Simulation summary

Cu5 Mg2 Zn5 [Pmmm, orthorhombic] by DFT-r2SCAN => reflectance at a wavelength of 450 nm 62 %, reflectance at a wavelength of 550 nm 78 %, reflectance at a wavelength of 633 nm 77 %, reflectance at a wavelength of 650 nm 77 %
Co1 Ge1 Mn2 [F-43m, cubic], under uniaxial strain of +1.5% in the [001] direction, other dimensions fixed by DFT-PBEsol (remark: doubtful; without LO-TO splitting) => highest-frequency Γ mode without LO–TO splitting 262 cm^-1
Cu1 Pt1 Zr4 [I422, tetragonal] by rSCAN => density of states N(E) averaged over approximately EF ± 0.2 eV 0.998 states/eV per atom
HfIrPtAu [Pmmm] by PET-OMat-S (machine-learned potential) => mean atomic volume 17 Å³ per atom
Au2 Ca1 F8 [I422, tetragonal] by DFT-r2SCAN => ω_max 634 cm^-1, highest LO phonon frequency at Γ 631 cm^-1, centroid of the phonon DOS 273 cm^-1, first-moment Debye temperature 524 K, widest phononic band gap 218 cm^-1, ZPE 50.8 meV per atom
B48 Ca7 F12 K2 Li10 [P4/mmm, tetragonal], NM calculation by r2SCAN+rVV10 => bulk elastic modulus 103 GPa
ordered TiIn0.8Al0.2 [P4/mmm, tetragonal], (105)-oriented surface by DFT-r2SCAN => electron work function 4.2 eV
Y6SbAs3P2 [C2/m] by DFT-HSE06 => calculated electronic band gap 0.0 eV
As2 Os3 [P-3m1, trigonal], sheared by +1.5% between the [0001] and [11-20] axes by r2SCAN+SOC => density of states N(E) averaged over approximately EF ± 0.2 eV 0.707 states/eV per atom, E_strain 1.012 meV per atom, shear stress component 1.338 GPa
ordered Hf0.5Zr0.5SnS4 [C2/m, monoclinic], point defect Hf_Sn (q = 0), 24-atom supercell by DFT-r2SCAN => mean radial shift ⟨Δr⟩ of the defect's first neighbours (negative if inward) -0.023 angstrom, maximum change in position of a host atom 0.075 angstrom
Gd1 N3 O9 [P21/c, monoclinic] by r2SCAN+rVV10 => bulk elastic modulus 27 GPa
CoB [Pnma] by DFT-HSE06 => mean atomic volume 7 Å³ per atom [expt.: volume 7.86 Å³/atom (diffraction)]
La2Ru2In [Immm] by DFT-r2SCAN => smallest ruthenium–ruthenium separation d_min 2.47 angstrom, nearest-neighbour Ru–In distance 2.84 angstrom, nearest-neighbour La–Ru distance 3.11 angstrom
Zn1 Zr5 [P4/mmm, tetragonal], (110)-oriented surface, 4.5-Å-thick slab by DFT-HSE06 (remark: doubtful: it includes the strain energy of another functional's geometry) => E_surf 1.5 J/m2
Zr4FePd [P4/mcc] by DFT-r2SCAN => d ln M/d ln V 3.04, bulk modulus 109 GPa
Fe1 Ga1 Mn1 W1 [P-43m, cubic] by MACE-MPA-0 (machine-learned potential) => ΔEf -0.1 eV per atom
ordered Ga0.5Al0.5Se [I4/mcm, tetragonal] by DFT-r2SCAN => me* (∥ ab) 0.40 m₀, me*[001] 0.25 m₀
In1 Li1 Te4 Zn2 [I-4, tetragonal] by DFT-HSE06 => ΔEf -0.7 eV per atom
Cu1 Hf1 Ti4 [P4/mmm, tetragonal] by DFT-r2SCAN => mean net atomic charge of Hf from Bader analysis -0.37 e, mean net atomic charge of Cu from Bader analysis -1.23 e
Pd1 Ta1 Zn2 [P4/mmm, tetragonal] by DFT-r2SCAN => orbital-resolved DOS at EF for Ta 5d (eV⁻¹ per Ta atom) 0.83, orbital-resolved DOS at EF for Pd 4d (eV⁻¹ per Pd atom) 0.17, orbital-resolved DOS at EF for Zn 3d (eV⁻¹ per Zn atom) 0.016
In2 Pd2 Sr1 [P4/nmm, tetragonal] by DFT-r2SCAN => ρλ along the worst axis 30.3 ×10⁻¹⁶ Ω m²
Fe8 Mo1 [I4/mmm, tetragonal] by DFT-PBEsol (remark: doubtful) => softest optical mode frequency at q = 0 (negative if unstable) 131.9 cm^-1
Ba6 Pd1 Sb2 [P-62m, hexagonal] by r2SCAN+rVV10 => volume magnetization μ0M 0.009 T, electron spin polarisation at εF 9 %
Fm-3m HfO2(110) on Fd-3m C(110) by r2SCAN+rVV10 => d_min (film–substrate) 1.48 angstrom